First-principles data

[r²SCAN] Au3Sb (Pm-3m): volume per atom = 19.4 Å³/atom
[r²SCAN] Al4Ir2NiY (No. 166): volume per atom = 16.1 Å³/atom
[HSE03] rocksalt aluminum arsenide (No. 225): volume per atom = 18.2 Å³/atom; vs experimental value: AlAs (F-43m): volume 22.67 Å³/atom (diffraction)
[r²SCAN] GaNbTaC (No. 186): volume per atom = 14.3 Å³/atom
[r²SCAN] GaCrV2 (No. 40): volume per atom = 13.9 Å³/atom
[SCAN+rVV10] WK2O2F4 (No. 12): volume per atom = 14.5 Å³/atom
[HSE06] La6Co2Pt (P-31m): volume per atom = 33.6 Å³/atom
[revTPSS] Be3Ba3As2PH3 (No. 146): volume per atom = 17.9 Å³/atom